Within PBEsol+DMFT, PdTe2 (palladium ditelluride) (P-3m1, #164) ([0001]–[1-100] shear strain: +2.25%) is found to have an electronic heat capacity coefficient γ of 3.537 mJ/(mol K²). Experiment gives PdTe2 (P-3m1) a Sommerfeld coefficient of 6 mJ/(mol K²) (from 0.4 to 3 K, from the normal state's heat capacity, on a single crystal).
In1 Pd5 (R32, #155) was studied in PBEsol+DMFT, where its electronic heat capacity coefficient γ equals 6.660 mJ/(mol K²).
Within PBEsol+DMFT, Cu1 Ni2 Pd1 Sc4 (R-3m, #166) is found to have an electronic heat capacity coefficient γ of 13.616 mJ/(mol K²).
Mn1 Ta5 (Cmmm, #65) was studied in PBEsol+DMFT, where its electronic heat capacity coefficient γ equals 16.308 mJ/(mol K²).
Within PBEsol+DMFT, Ni1 Pd1 Pt2 (P4/mmm, #123) is found to have an electronic heat capacity coefficient γ of 22.696 mJ/(mol K²).
Co6 Ni1 Ru1 (Pmm2, #25) was studied in PBEsol+DMFT, where its electronic heat capacity coefficient γ equals 93.28 mJ/(mol K²).
Within PBEsol+DMFT, Ag4 Ni3 Sr2 (Fmmm, #69) is found to have an electronic heat capacity coefficient γ of 15.750 mJ/(mol K²).
Within PBEsol+DMFT, Al2 Co3 Ge1 (Cmmm, #65) is found to have an electronic heat capacity coefficient γ of 29.676 mJ/(mol K²).
Within PBEsol+DMFT, Ca2 Pt3 Rh1 (R-3m, #166) is found to have an electronic heat capacity coefficient γ of 5.682 mJ/(mol K²).
Within PBEsol+DMFT, C4 Cr2 Nb1 Ta1 (R-3m, #166) (R-3m atomic arrangement with 40% mixed pairs) is found to have an electronic heat capacity coefficient γ of 57.768 mJ/(mol K²).
CaRuC (P4/nmm) was studied in PBEsol+DMFT, where its electronic heat capacity coefficient γ equals 3.138 mJ/(mol K²).
Within PBEsol+DMFT, a Co1 Si4 Ti1(11-20) slab (R-3m, #166) (3.6 Å thick film) is found to have an electronic heat capacity coefficient γ of 10.278 mJ/(mol K²).
Te4 Ti3 (R-3m, #166) (lattice parameters set to Sn3Te4 values) was studied in PBEsol+DMFT, where its electronic heat capacity coefficient γ equals 52.409 mJ/(mol K²).
Si1 Sn1 V6 (Pm-3, #200) was studied in PBEsol+DMFT, where its electronic heat capacity coefficient γ equals 47.048 mJ/(mol K²).
Cr4Zn2CAs (P-3m1) was studied in PBEsol+DMFT, where its electronic heat capacity coefficient γ equals 36.512 mJ/(mol K²).
Within PBEsol+DMFT, S5 Se1 V3 (P3m1, #156) (lattice parameters set to Mo3S5Se values) is found to have an electronic heat capacity coefficient γ of 36.945 mJ/(mol K²).